DFT results

When substitutional Li on the Cd site in Ag2CdGeS4 in Pmn21, no. 31 (Δμ at the growth limit of lowest defect ΔHf) is calculated with r²SCAN with HSE06 band edges, the defect formation energy of the 0 charge state for EF at the valence band edge is 0.76 eV and the defect formation energy of the -1 charge state for EF at the valence band edge is 0.87 eV.

When V2ZnC MAX phase is calculated with DFT-r2SCAN, the volume per atom is 11.8 Å³/atom.

When the (100) surface of MoCo3Al2 in P4/mmm (ending in 3 Co over MoAl2) is calculated with DFT-r2SCAN, the vacuum work function is 4.36 eV.

When La3MgAlS7 in P63, no. 173 (evaluated at temperature T = 600 K) is calculated with DFT-r2SCAN, the cubic anharmonic force as a percentage of the harmonic force at classical thermal displacements is 24, the percentage share of four-phonon interactions in the scattering of heat-conducting phonons is 10 and the tunnelling contribution as a percentage of thermal conductivity is 25.

When Y3Pd4Si4 in Immm is calculated with DFT-r2SCAN, the unscreened plasma frequency is 3.01 eV, the r.m.s. Fermi speed is 3.32 ×10⁵ m/s, the ρ0λ product is 20.5 ×10⁻¹⁶ Ω m², the lowest plasma frequency ωp is 2.61 eV, the largest principal value of ωp is 3.49 eV and the product of resistivity and electron mean free path along the most favourable axis is 16.8 ×10⁻¹⁶ Ω m².

When Mo3VS8 in Pmm2, no. 25 is calculated with DFT-HSE06, the calculated energy band gap is 0.00 eV.

When substitutional vanadium on the Ti site in brookite TiO2 is calculated with r²SCAN with HSE06 band edges, the donor level (+1/0) above Ev is 2.41 eV, the donor level (+1/0) below Ec is 1.46 eV, the acceptor level (0/−1) above Ev is 2.92 eV and the acceptor level (0/−1) below Ec is 0.95 eV.

We ran DFT-r2SCAN on YCuIn3 in I4mm, no. 107 and found that its volume per atom is 22.6 Å³/atom.

We ran DFT-r2SCAN on ordered AuIn1.5Ga4.5 in Immm, no. 71 and found that its mean Bader atomic volume of gold is 23.3 Å^3, its mean Bader atomic volume of indium is 23.0 Å^3 and its mean Bader atomic volume of gallium is 18.1 Å^3.

When TaZn2 in I4/mmm, no. 139 is calculated with DFT-HSE06, the frequency of the lowest Γ-point optical mode (negative values denote imaginary frequencies) is 133.4 cm-1.

We ran r²SCAN+rVV10 on AgSnAsSe3 in P21/m, no. 11 and found that its single-crystal elastic constant C11 is 40.8 GPa, its single-crystal elastic constant C12 is 35.3 GPa, its single-crystal elastic constant C13 is 15.8 GPa, its single-crystal elastic constant C22 is 96.0 GPa, its single-crystal elastic constant C23 is 21.3 GPa and its single-crystal elastic constant C33 is 61.5 GPa.

We ran r²SCAN with HSE06 band edges on interstitial Si in LiSi2N3 in Cmc21 and found that its double acceptor level (−1/−2) above Ev is 4.23 eV, its double acceptor level (−1/−2) below Ec is 2.28 eV, its triple acceptor level (−2/−3) above Ev is 5.62 eV and its triple acceptor level (−2/−3) below Ec is 0.88 eV.

When BaNd2MnS5 in I4/mcm, no. 140 is calculated with DFT-r2SCAN, the maximum phonon frequency is 406 cm-1, the highest zone-center longitudinal optical phonon frequency is 404 cm-1, the arithmetic mean of the phonon frequencies is 168 cm-1, the Debye temperature from the first moment of the phonon density of states is 322 K, the largest phonon band gap is 78 cm-1 and the zero-point energy (ZPE) is 31.3 meV/atom.

When BaZrSiO5 in C2/c, no. 15 is calculated with DFT-r2SCAN, the O 2p orbital occupancy per atom is 5.1 and the band center ε_2p − E_VBM of occupied O states is -1.97 eV.

We ran DFT-r2SCAN on Sc2ZrIn3 in P4/mmm, no. 123 (remark: metallic, and in good metals electrons carry most of the heat) and found that its bulk modulus divided by modulus of rigidity is 1.75, its longitudinal wave speed cL is 4.66 km/s, its transverse acoustic velocity is 2.65 km/s, its mean acoustic wave velocity is 2.95 km/s, its characteristic Debye temperature Θ is 313 K and its lower limit of lattice thermal conductivity is 0.70 W m⁻¹ K⁻¹.

We ran DFT-HSE06 on V3(PO4)2 in R-3m, no. 166 and found that its calculated energy band gap is 3.74 eV.

When Cs2TlPuBr6 in Pmmn is calculated with r²SCAN+U, the m(Pu) is 4.79 μ_B.

We ran DFT-r2SCAN on the (01-12) surface of InAlO3 in R3m (remark: may be polar) and found that its surface energy γ is 1.71 J/m2.

We ran r²SCAN+rVV10 on NaAg2SbS4 in I-42m and found that its effective mass of electrons is 0.26 mₑ.

Experiment gives GaAs (F-43m) a linear thermal expansion coefficient of 5.73 10⁻⁶/K (295 K) and a Grüneisen parameter of 0.75 (high-temperature value, thermal expansion). We ran DFT-r2SCAN on SC16 GaAs and found that its orientation-averaged linear expansion coefficient α(300 K) is 8.7 ppm/K, its mean coefficient of linear thermal expansion from 300 to 1000 K is 9.2 ppm/K, its fully quasi-harmonic thermal expansion coefficient at room temperature is 9.0 ppm/K, its average Gruneisen parameter at room temperature is 0.96, its isochoric temperature derivative of pressure at room temperature is 1.8 MPa/K and its ΔVZP/V_static is 0.40 % of volume.

We ran DFT-r2SCAN on β-B6O and found that its maximum phonon frequency is 1163 cm-1, its arithmetic mean of the phonon frequencies is 750 cm-1, its Debye temperature from the first moment of the phonon density of states is 1438 K, its largest phonon band gap is 43 cm-1, its zero-point energy (ZPE) is 139.4 meV/atom and its cV(298 K) is 0.872 J g⁻¹ K⁻¹.

We ran DFT-r2SCAN on LaY2In6 in P6/mmm, no. 191 and found that its unscreened plasma frequency is 3.95 eV, its r.m.s. Fermi speed is 5.29 ×10⁵ m/s, its ρ0λ product is 19.3 ×10⁻¹⁶ Ω m², its lowest plasma frequency ωp is 3.42 eV, its largest principal value of ωp is 4.85 eV and its product of resistivity and electron mean free path along the most favourable axis is 13.4 ×10⁻¹⁶ Ω m².

We ran DFT-r2SCAN on Sr2CaZn9 in R-3m, no. 166 and found that its incompressibility is 54 GPa.

When hole carriers in AlTaS4 in P2/m, no. 10 is calculated with HSE06 + SOC, the max. power factor/τ (Seebeck magnitude ≥ 100 μV/K, T = 300 K) is 9.7 ×10¹⁰ W/(m K² s).

We ran r²SCAN+U+rVV10 on Na2TlTiBr6 in P1 and found that its band center ε_4p − E_VBM of occupied Br states is -2.38 eV.

When a Fe interstitial defect in HfSiO4 glass (site-averaged, EF at the VBM, referenced to bcc Fe) is calculated with DFT-r2SCAN (remark: the same calculation in HSE06 failed its lab check; a learned potential made the glass), the defect formation energy E_f in the +3 charge state is -3.99 eV, the defect formation energy E_f in the +2 charge state is -3.65 eV, the defect formation energy E_f in the +1 charge state is -0.77 eV and the defect formation energy E_f in the 0 charge state is 3.35 eV.

Experiment gives unstrained SiC (R3m) a volume of 10.36 Å³/atom (diffraction). When SiC in P42/mnm (-3% uniaxial strain along [100]) is calculated with PET-MAD-S 1.6 (machine-learned potential), the volume per atom is 10.6 Å³/atom.

We ran WC on Sr2AlFeO6 in Fm-3m, no. 225 (remark: not the ground state; doubtful: it includes the strain energy of another functional's geometry) and found that its heat of formation is -2.46 eV per atom.

When Rb2Ag4S3 in C2/m is calculated with DFT-r2SCAN, the mean Bader atomic volume of rubidium is 27.5 Å^3, the mean Bader atomic volume of silver is 19.7 Å^3 and the mean Bader atomic volume of sulfur is 28.2 Å^3.

When AgMn3(H2AsO4)(AsO4)2 in C2/c, no. 15 is calculated with r²SCAN+U (remark: without LO-TO splitting), the highest phonon wavenumber at q = 0 (without LO–TO splitting) is 1935 cm-1.

When CrRh3 in Pm-3m (+2% biaxial strain in the (001) plane) is calculated with DFT-PBEsol, the DOS near EF (about ±0.2 eV) is 0.955 states/eV per atom, the avg. Fermi velocity vF is 4.801 10⁵ m/s, the spin polarization near the Fermi level is 37.77 %, the largest local spin magnetic moment μ_spin is 1.769 μ_B, the magnetocrystalline anisotropy energy (MAE, easy axis positive) is -0.011 meV/atom and the magnetocrystalline anisotropy energy density (positive for an easy axis) is -0.130 MJ/m³.

When chalcopyrite BeSnAs2 in I-42d is calculated with DFT-r2SCAN, the ρ is 5.18 g/cm^3, the E_hull (compound itself excluded from the hull) is -73 meV/atom and the E_coh is 3.45 eV per atom.